Values from experiment

La4CoMg (Gd4RhIn type, F-43m, Z = 16) was studied experimentally, and its unit cell volume equals 2914 Å³.

As measured, PbWO4 (P21/c, Z = 4, diffraction) is found to have a unit cell volume of 357.5 Å³.

As measured, H2C4S5 (Pnma, 44 atoms per cell, 293 K, diffraction) is found to have a unit cell volume of 735.9 Å³.

AsNCr3 (tetragonal antiperovskite, I4/mcm, Z = 4) was studied experimentally, and its unit cell volume equals 231.7 Å³.

Ho2Ni3Si5 (Ibam, Z = 4, polycrystal, 10 K, neutron powder diffraction just above the Néel point) was studied experimentally, and its unit cell volume equals 590.2 Å³.

LaCd2Ni (Cmcm, Z = 4, X-ray powder and single-crystal diffraction) was studied experimentally, and its unit cell volume equals 347 Å³.

As measured, ErAsTe (Pnma, 12 atoms per cell, 153 K) is found to have a unit cell volume of 291.2 Å³.

As measured, Nb (bcc, Im-3m, 2 atoms per cell, 293 K) is found to have a unit cell volume of 35.95 Å³.

As measured, Sm2CuO4 (I4/mmm, Z = 2, 298 K, powder XRD) is found to have a unit cell volume of 183.5 Å³.

K2SnAu2S4 (P-1, 18 atoms per cell, diffraction) was studied experimentally, and its unit cell volume equals 483.3 Å³.

H12C6SN2O4 (P212121, 100 atoms per cell, 173 K, diffraction) was studied experimentally, and its unit cell volume equals 970.4 Å³.

As measured, RaF2 (C1, Fm-3m, Z = 4) is found to have a unit cell volume of 259.6 Å³.